Calculated properties

Crystal & Space group & System & Functional & Remark & Result & experiment \\
\hline
K$_{8}$AlSb$_{4}$ & Fd-3m & - & r2SCAN+rVV10 & - & states at the Fermi level 1.04 per eV per atom & - \\
Ba3OTe2 & P-3m1 & - & HSE & - & density 5.466 g/cm³; mean distance to the nearest neighbour 3.200 Å; lattice constant a 4.549 Å; lattice constant c 11.58 Å; mean distance from the Te site to its 6 nearest neighbours 3.420 Å & - \\
CaMnSnO4 & Imma & - & r2SCAN+U & - & bulk over shear modulus 3.68; longitudinal sound speed 6.04 km/s; transverse sound speed 2.70 km/s; mean sound speed 3.05 km/s; Debye temperature 379 K; minimum lattice thermal conductivity 1.1 W/(m K) & - \\
TiTaGe$_{2}$Sb$_{2}$ & P4mm & - & r²SCAN & - & plasma frequency 2.95 eV; rms Fermi velocity 4.32 ×10⁵ m/s; resistivity times mean free path 27.2 ×10⁻¹⁶ Ω m²; lowest plasma frequency 1.45 eV; highest plasma frequency 3.47 eV; resistivity times mean free path along best axis 20.3 ×10⁻¹⁶ Ω m² & - \\
Rb$_{2}$YScS$_{4}$ (11-20) surface & P-3m1 & 5.9-Å-thick slab & GGA-PBEsol & - & surface ionization energy 4.11 eV & - \\
Cs$_{3}$KAu$_{2}$Br$_{2}$ & P4/mmm & - & r2SCAN+rVV10 & - & density 5.76 g/cm³; energy above competing phases 13 meV/atom; cohesive energy 2.90 eV/atom & - \\
HfZr$_{7}$C$_{4}$N & R3m & - & GGA-PBEsol & - & density of states within about 0.4 eV of the Fermi level 0.386 states/eV per atom; shear modulus (Hill average) 103.8 GPa; Young's modulus (Hill average) 257.9 GPa; elastic constant C11 341.7 GPa; elastic constant C12 93.37 GPa; elastic constant C13 86.37 GPa & - \\
MgZnSe$_{2}$ & R3m & +3% isotropic strain within the (0001) plane & SOGGA11-X & - & computed smallest direct gap 4.122 eV & - \\
AcAu5 & P6/mmm & - & r²SCAN & - & computed band gap 0.00 eV & - \\
InBr & Cmcm & - & BEEF-vdW & - & lattice constant a 4.686 Å; lattice constant b 13.181 Å; lattice constant c 4.808 Å & a = 4.46, b = 12.39, c = 4.73 Å (diffraction, on the paper's own axes) \\
PH$_{4}$I & P4/nmm & - & r2SCAN+rVV10 & - & bulk over shear modulus 1.77; longitudinal sound speed 3.17 km/s; transverse sound speed 1.80 km/s; mean sound speed 2.00 km/s; Debye temperature 241 K; minimum lattice thermal conductivity 0.62 W/(m K) & - \\
C17H12O5 & P-1 & - & r2SCAN+rVV10 & - & energy above hull 240 meV/atom; cohesive energy 5.35 eV/atom; density 1.56 g/cm³ & - \\
Tl$_{3}$CrSb$_{2}$Se$_{6}$ & C2/m & - & r2SCAN+rVV10 & - & magnetisation 0.11 T & - \\
rubidium metaborate (RbBO$_{2}$) & R-3c & (01-12) face & r²SCAN & - & surface ionization energy 4.12 eV & - \\
KAgNi$_{2}$F$_{6}$ & P4/mmm & - & r2SCAN+U shifted to the HSE06 gap & - & onset of direct absorption at 1 per μm 5.40 eV; computed onset above band gap 0.63 eV; onset of direct absorption at 10 per μm 6.85 eV; direct absorption at 589 nm 0.00 per μm; efficiency of an ideal solar cell 0.5 μm thick by direct absorption 0.0 % & - \\
Tm$_{3}$As$_{2}$S$_{3}$ (110) surface & I4/mmm & - & r2SCAN+rVV10 & - & surface energy 0.93 J/m² & - \\
Ni$_{9}$Ge$_{2}$As & P4/mmm & neutral point defect Ge$_{\mathrm{Ni}}$ (site 4 of 4), 48-atom cell, chemical potentials of the pure elements & r²SCAN & - & formation energy 1.45 eV & - \\
Cr$_{3}$TeO$_{8}$ & P6$_{3}$mc & - & r2SCAN+SOC & - & orbital moments (spins along c, Cr) -0.026 μB; orbital moments (spins along a, Cr) -0.030 μB & - \\
Li$_{4}$RuO$_{5}$ & C2/c & - & r²SCAN & - & volume 10.1 Å³ per atom & - \\
Ba2IrNSe & P4/mmm & - & r2SCAN+rVV10 & - & formation energy -1.30 eV per atom & - \\
Cr2Rh3 & I4/mmm & - & r²SCAN & - & field gradient Vzz (Cr) -1.38 ×10²¹ V/m²; field gradient's asymmetry (Cr) 0.03; quadrupole coupling size (Cr) 5.01 MHz; highest NQR line (Cr) 2.50 MHz & - \\
ZrAgGa2 & P4/mmm & -1.5% biaxial strain in the (001) plane & HSE & - & lowest optical phonon at the zone centre (negative if imaginary) 91.23 cm⁻¹ & - \\
MgZn$_{6}$Ga$_{6}$ & P6/mmm & - & r²SCAN & - & permittivity at 633 nm (ε1) -48; permittivity at 633 nm (ε2) 30 & - \\
ZnAl & P4/nmm & - & r²SCAN & - & plasma frequency 10.26 eV; rms Fermi velocity 15.0 ×10⁵ m/s; resistivity times mean free path 7.39 ×10⁻¹⁶ Ω m²; lowest plasma frequency 8.86 eV; highest plasma frequency 10.89 eV; resistivity times mean free path along best axis 6.68 ×10⁻¹⁶ Ω m² & - \\
Zr2CuSb3 & P-4m2 & - & optB88-vdW & - & density of states within about 0.2 eV of the Fermi level 0.559 states/eV per atom & - \\
calcium nitride fluoride (Ca$_{2}$NF) & I4$_{1}$/amd & - & r²SCAN & - & electron mass (in the ab plane) 0.47 m_e; electron mass (along c) 0.31 m_e & - \\
Ta$_{5}$GaGe$_{2}$ & I4/mcm & - & r²SCAN & - & reflectance (450 nm) 48 %; reflectance (550 nm) 52 %; reflectance (633 nm) 52 %; reflectance (650 nm) 52 % & - \\
In$_{7}$RhGeO$_{8}$ & F-43m & - & r²SCAN & signs depend on the cell's orientation & piezoelectric strain coefficient (d14) -12.3 pC/N & - \\
MgAgZn2Se4 & I-42m & - & r2SCAN+SOC & - & volume 24.4 Å³ per atom & - \\
AgOF & Immm & - & r2SCAN+rVV10 & - & density 6.10 g/cm³; energy above competing phases 39 meV/atom; cohesive energy 3.06 eV/atom & - \\
dichromium pentoxide (Cr$_{2}$O$_{5}$) & Cmcm & - & HSE & - & computed layer band gap 3.16 eV & - \\
GdCrS$_{3}$ & Pnma & - & r²SCAN & - & formation energy -1.69 eV per atom & - \\